DFT results

We ran r²SCAN on Y4GeSi3 (space group Pmm2) and found that its reflectivity (450 nm) is 45 %, its reflectivity (550 nm) is 40 %, its reflectivity (633 nm) is 42 % and its reflectivity (650 nm) is 42 %.
We ran r²SCAN+rVV10 on CuAu(101) on ZrO2(101) (tetragonal zirconia structure) and found that its interface spacing is 2.01 Å.
When Li2SnSe3 (space group Cc) is calculated with r²SCAN+SOC, the intrinsic charge-carrier density (n_i, 900 K) is 3.3e+15 cm⁻³.
We ran r²SCAN+U+rVV10 on VClF (space group C2/m) and found that its calculated energy band gap is 3.2 eV.
When Li2SrNpCl8 (space group P2/m) is calculated with r²SCAN+rVV10, the electron density-of-states effective mass is 8.7 mₑ, the 300 K effective density of conduction-band states N_C is 6.4e+20 cm⁻³, the energy difference from the first conduction band to the next with the same spin is 0.00 eV, the energy of the opposite-spin conduction band minimum above the CBM is 0.54 eV, the effective mass of a hole (m*_h) is 12 mₑ and the valence band DOS mass is 7.0 mₑ.
When MgV2Br6 (space group C2/m) is calculated with rVV10 (remark: not the ground state), the calculated energy band gap is 1.3 eV.
When AlSi3C3N (space group P3m1) is calculated with PBE0, the calculated energy band gap is 4.3 eV.
When AsIF8 (space group C2/c) is calculated with r²SCAN+rVV10, the minimum As–F interatomic distance is 1.71 Å and the minimum I–F interatomic distance is 1.87 Å.
We ran r²SCAN+rVV10 on C9H16O4 (space group P-1) and found that its single-crystal elastic constant C11 is 21.6 GPa, its single-crystal elastic constant C12 is 11.4 GPa, its single-crystal elastic constant C13 is 15.6 GPa, its single-crystal elastic constant C22 is 18.0 GPa, its single-crystal elastic constant C23 is 12.7 GPa and its single-crystal elastic constant C33 is 29.4 GPa.
We ran strained cells' levels (r²SCAN, without spin-orbit coupling) on BaNiO2 (space group Cmcm) (temperature: 600, bands: hse06, carriers: holes, doping: 19) and found that its valence-band deformation potential is 3.5 eV.
We ran r²SCAN on CrGa2 (space group P4/mmm) and found that its heat of formation is -0.1 eV/atom.
When Tl3PmEr2Se6 (space group C2/m) is calculated with r²SCAN+rVV10 shifted to the HSE06 gap, the static index of refraction (electronic only) is 2.74, the high-frequency relative permittivity is 7.51, the refractive index n (λ = 589 nm) is 3.00, the Δn (long-wavelength limit) is 0.088, the birefringence at 589 nm is 0.115 and the direct absorption onset at α = 1 μm⁻¹ is 2.81 eV.
We ran r²SCAN+rVV10 on the (001) surface of In2SnTe (space group I-42d) (ending in half a plane of In over SnTe, from the bulk band edges) and found that its surface ionization potential is 4.5 eV.
When Zn2Mo3O8 (space group P63mc) (on the r2SCAN+U structure) is calculated with evGW0, the calculated minimum direct energy gap is 3.12 eV. As measured, it has a smallest direct gap of 1.9 eV (single crystal, photoelectrochemical photocurrent spectrum).
We ran r²SCAN+rVV10 on ReTe2 (space group P-1) and found that its energy above the convex hull is 57 meV/atom, its crystal binding energy relative to isolated atoms is 4.44 eV/atom, its density ρ is 9.47 g cm⁻³ and its energy of formation including the spin-orbit interaction is -0.075 eV/atom. In experiments on ReTe2 (orthorhombic, Pbca), the density is 9.712 g/cm³ (X-ray density).
We ran r²SCAN on Na3Ag2AuF6 (space group C2/m) and found that its direction-averaged optical dielectric constant is 3.215 and its directionally averaged long-wavelength refractive index is 1.793.
We ran r²SCAN on Mg2Au2Zn (space group Immm) and found that its colour parameter L* is 84, its a* coordinate in CIELAB color space is 2, its CIELAB b* (+ yellow, − blue) is -5 and its chroma (C*_ab) is 6.
We ran HSE on RbLiMgTe2 (space group I-4m2) and found that its calculated energy band gap is 3.1 eV.
We ran r²SCAN+rVV10 on Ba4TaP4 (space group P42/nmc) and found that its V_zz at the Ba nucleus is 3.72 ×10²¹ V/m², its η_Q(Ba) is 0.01, its unsigned quadrupole coupling constant (QCC) of Ba is 21.2 MHz, its highest zero-field quadrupole resonance frequency of the Ba nuclei is 10.6 MHz, its V_zz at the Ta nucleus is 3.22 ×10²¹ V/m² and its η_Q(Ta) is 0.00.
We ran r²SCAN+U shifted to the HSE06 gap on CoSn3(PO4)4 (space group Pm) and found that its real part of the refractive index at 589 nm with the electric field 30° off the a axis is 1.83, its index of refraction at 589 nm for light polarized 30° from the c-axis is 1.84 and its index of refraction along b at a wavelength of 589 nm is 1.87.
We ran GGA-PBEsol on CoCu5Pd3 (space group Imm2) (under 20 GPa pressure) and found that its longest Pd–neighbour distance in the first coordination sphere is 2.612 Å and its volumetric change is -8.477 %.
We ran r²SCAN on zinc sulfide (ZnS) (space group P3m1) (under +3.6% shear between [0001] and [1-100]) and found that its lowest zone-centre optic mode frequency (negative when imaginary) is 33.48 cm-1, its direction-averaged optical dielectric constant is 5.414 and its directionally averaged long-wavelength refractive index is 2.327. Experimentally, unstrained ZnS (phase not stated) has a refractive index of 2.356 (298 K). Experimentally, unstrained ZnS (zincblende, F-43m) has an electronic permittivity of 5.
We ran r²SCAN on Mg3SSe2 (space group Immm) and found that its volume per atom is 19 A^3/atom.
We ran r²SCAN on Ti2Rh (space group Cmcm) and found that its dip position in the reflection spectrum is 450 nm and its reflectance at the dip minimum is 48 %.
We ran HSE on the Va_O-Mg_Ti associate in rutile titanium dioxide (space group P42/mnm) (remark: sensitive to the host's soft mode; the host may rearrange around Mg_Ti–v_O(+2)) and found that its metastable (+2/+1) double donor level above the valence band is 0.88 eV and its metastable (+2/+1) double donor level below the conduction band is 2.50 eV.
When Pb4Hf2Sb2O13 (space group Imm2) is calculated with HSE, the calculated minimum direct energy gap is 3.32 eV, the calculated E_g (with SOC) is 2.32 eV and the calculated direct gap E_g,dir with spin-orbit coupling included is 3.19 eV.
We ran GGA-PBEsol on Au3Pd2 (space group I4/mmm) and found that its lowest zone-centre optic mode frequency (negative when imaginary) is 61.60 cm-1.
When amorphous Sb36Te38Se26 is calculated with r²SCAN+rVV10 (remark: a learned potential made the glass), the ε_∞ is 15.9 and the static dielectric constant is 43.3.
When Nb5Pt3O (space group P63/mcm) is calculated with r²SCAN, the real part of the relative permittivity at 633 nm is 3.5 and the ε_2 at 633 nm is 27.
When Hf2ZrAl2 (space group P4/mbm) is calculated with r²SCAN, the V_zz at the Hf nucleus is -21.8 ×10²¹ V/m², the η_Q(Hf) is 0.13, the unsigned quadrupole coupling constant (QCC) of Hf is 1778 MHz, the highest zero-field quadrupole resonance frequency of the Hf nuclei is 380 MHz, the V_zz at the Zr nucleus is 3.05 ×10²¹ V/m² and the η_Q(Zr) is 0.00.
When Mn3Al10 (space group P63/mmc) (T = 600 K) is calculated with r²SCAN, the frequency ω at which the normalized cumulative κ_L reaches 50% is 88 cm-1 and the frequency ω at which the normalized cumulative κ_L reaches 90% is 200 cm-1.
When CdZn4SSe4 (space group I-4m2) is calculated with GGA-PBEsol, the m_h* (harmonic average over directions) is 0.235 mₑ, the arithmetic mean of the Voigt and Reuss shear moduli is 25.84 GPa, the polycrystalline Young's modulus (Hill) is 68.39 GPa, the elastic constant C11 is 106.0 GPa and the elastic constant C12 is 32.64 GPa.